Compound  Space group  Case  Functional  Cell volume per atom [Å3/atom]  experimental value
Zr6PdZn5  Immm  -  r²SCAN  18.5  -
Ti-Ta-Pt-Al compound TiTaPtAl5  Pmm2, No. 25  -  PET-OMat-S (machine-learned potential)  15.8  -
PdPb2  I4/mcm  -  revPBE+D3  22.8  volume = 22.95 Å³/atom (diffraction)
B1 RbF  -  -  r²SCAN  22.4  volume = 22.43 Å³/atom (diffraction)
Ti4PAsBiSb  P2/m, No. 10  -  MACE-MPA-0 (machine-learned potential)  19.1  -
D023 Pd3In  -  -0.5% biaxial strain in the (110) plane  GGA-PBEsol  15.6  -
Ti3S5Se  R3, No. 146  -  rVV10  20.1  -
strontium aluminum sulfide (SrAl4S7)  C2/c, No. 15  -2% uniaxial strain along [010]  PET-MAD-S 1.6 (machine-learned potential)  24.1  -